Computed values

Formula  Space group  System  Theory  Remark  Result  experimental value
YRhAu2  I4/mmm  neutral Au-on-Rh antisite, 36-atom cell, from the pure elements  DFT-PBEsol  -  defect formation energy -0.48 eV  -
Mg2Ti  P-3m1  -  DFT-r2SCAN  -  permittivity at 633 nm (ε1) -28; permittivity at 633 nm (ε2) 23  -
W2Ir5Pt  Amm2  -  DFT-r2SCAN  -  states at the Fermi level per eV per atom of its element (W 5d) 0.55; states at the Fermi level per eV per atom of its element (Ir 5d) 0.58; states at the Fermi level per eV per atom of its element (Pt 5d) 0.49  -
Sc5Pd4Al  P4/mmm  -  DFT-r2SCAN  -  states at the Fermi level per eV per atom of its element (Sc 3d) 0.72; states at the Fermi level per eV per atom of its element (Pd 4d) 0.20; states at the Fermi level per eV per atom of its element (Al 3p) 0.24  -
Ba2SrO3  Immm  (130) slab  DFT-r2SCAN  -  surface ionization energy 3.21 eV  -
RhPdSn4  P4/mmm  -  DFT-r2SCAN  -  field gradient Vzz (Rh) 0.61 ×10²¹ V/m²; field gradient's asymmetry (Rh) 0.00; field gradient Vzz (Pd) -0.13 ×10²¹ V/m²; field gradient's asymmetry (Pd) 0.00; quadrupole coupling size (Pd) 2.12 MHz; highest NQR line (Pd) 0.637 MHz  -
V2W  I4/mmm  -  DFT-PBEsol  -  bulk modulus 233 GPa  -
Hf5VSb2  I4/mcm  -  DFT-r2SCAN  -  permittivity at 633 nm (ε1) 2.4; permittivity at 633 nm (ε2) 22  -
TiNb2C2  R-3m  -  DFT-r2SCAN  -  bulk modulus 236 GPa  -
Cs2CaO2  P-3m1  -  WC  -  lowest optical phonon at the zone centre (negative if imaginary) 42.80 cm⁻¹  -
Cd8SeTe7  P-42m  -  DFT-PBEsol  doubtful  mean electronic relative permittivity 9.041; mean lattice thermal conductivity at 300 K 4.696 W/(m K); lattice thermal conductivity across the c axis at 300 K 4.758 W/(m K); lattice thermal conductivity along the c axis at 300 K 4.572 W/(m K); mean lattice thermal conductivity at 300 K with a single isotope of each element 4.750 W/(m K); long-wavelength refractive index (mean over directions) 3.007  -
Tl2Sc2USe6  C2/m  -  DFT-HSE06  -  calculated least direct gap 2.14 eV  -
CsTl(SO4)2  R-3  -  r2SCAN shifted to the HSE06 gap  -  refractive index at long wavelengths 1.69; electronic permittivity 2.84; refractive index at 589 nm 1.71; birefringence at long wavelengths 0.024; birefringence at 589 nm 0.030; Abbe number 32  -
Ba2SrIrO6  C2/m  (20-1) slab, outermost layer a half layer of Sr, subsurface BaO2, from the bulk band edges  DFT-r2SCAN  -  surface electron affinity 1.74 eV  -
CoPd6PtSi4  P-62m  double counting: fixed, bands: pbesol, kelvin: 600  PBEsol+DMFT at 600 K with a fixed double counting, paramagnetic  -  mass enhancement by DMFT 2.65; electronic heat capacity coefficient γ by DMFT, per formula unit 52.3 mJ/(mol K²); paramagnet's largest lasting local moment along one axis by DMFT 1.03 μB; largest instantaneous local moment along one axis by DMFT 1.62 μB  -
barium monoferrite (BaFe2S4)  -  -  GW (G0W0 from r2SCAN)  -  calculated band gap 2.18 eV  -
CuI  P-3m1  -  r2SCAN+rVV10  -  shear modulus 12.0 GPa; Young's modulus 31.0 GPa; Poisson ratio 0.29; density 6.04 g/cm³; hydrostatic bulk modulus 23.3 GPa; universal anisotropy index 1.8  CuI (F-43m): density 5.6 g/cm³, bulk modulus 36.6 GPa (powder, high-pressure neutron diffraction)
mackinawite (FeS)  P4/nmm  double counting: fixed, bands: r2scan, kelvin: 600  r2SCAN+DMFT at 600 K with a fixed double counting  -  magnetic ions' share of the states at the poorer edge of the gap by DMFT, taken as 0 if there is no gap or a wide band sets it 0.00 %  -
MgBeSn2P4  I-4  iron substituting for tin (Fe_Sn), 2b (0 0 0.5), allowed μ_i giving the lowest defect E_form  r2SCAN with HSE06 band edges  -  formation energy with Fermi level at valence band top (charge +2) 2.98 eV; formation energy with Fermi level at valence band top (charge +1) 2.11 eV; formation energy with Fermi level at valence band top (charge 0) 2.39 eV; formation energy with Fermi level at valence band top (charge -1) 3.02 eV; formation energy with Fermi level at valence band top (charge -2) 4.57 eV; formation energy with Fermi level at valence band top (charge -3) 7.10 eV  -
Ta3NbN4O4  P1  -  DFT-HSE06  -  calculated band gap 2.98 eV  -
ZrNbMn2Ge2  P4mm  -  PET-OMat-S (machine-learned potential)  -  lowest optical phonon at the zone centre (negative if imaginary) 106.3 cm⁻¹  -
Rb3SbS3  P2_13  -  r2SCAN+rVV10  -  distance to the next valence band 0.00 eV  -
LaMnAsTe  Pmmn  -  r2SCAN+rVV10  -  bulk modulus 59 GPa  -
BaFeS2O8  P-3  neutral O vacancy (3-fold site), 36-atom cell  DFT-PBEsol  -  net spin moment of the cell 12 μB; largest spin moment on one atom 3.449 μB  -
Sc6Rh2In  Immm  -  DFT-r2SCAN  -  nearest neighbours (Sc–Rh) 2.55 Å; nearest neighbours (Sc–In) 2.96 Å  -
P63mc InN(11-20) on F-43m BeTe(110)  -  -  r2SCAN+rVV10 with HSE06 band edges  -  valence offset (film less substrate) -0.42 eV; conduction offset (film less substrate) -2.12 eV  -
C5H10Ag2N4S2  P2/c  -  r2SCAN+rVV10  -  electron mass (at 28° from [101]) 1.3 m_e; electron mass (at 17° from [10−1]) 1.9 m_e; electron mass (along b) 4.0 m_e  -
Hf2PdSi2  C2/m  (100) slab, 13.4 Å thick film  DFT-HSE06  -  density of states within about 0.2 eV of the Fermi level 0.323 states/eV per atom  -
YCu6Ga4  P-6m2  -  DFT-r2SCAN  -  permittivity at 633 nm (ε1) -9.9; permittivity at 633 nm (ε2) 18  -
ZnNi2O4  I4_1/a  -  DFT-r2SCAN  -  calculated least direct gap 0.47 eV  -
Ag(110) on CaB2O4(001)  -  -  r2SCAN+rVV10 with HSE06 band edges  this method failed a lab check: a barrier's change between two metals on one substrate  electron barrier 3.01 eV; hole barrier 4.21 eV  -
CuAu-ordered CuAlS2  -  -  DFT-r2SCAN  -  quadrupole coupling size (Al) 2.22 MHz; highest NQR line (Al) 0.666 MHz; field gradient Vzz (S) -4.86 ×10²¹ V/m²; field gradient's asymmetry (S) 0.82; quadrupole coupling size (S) 8.15 MHz; highest NQR line (S) 4.51 MHz  -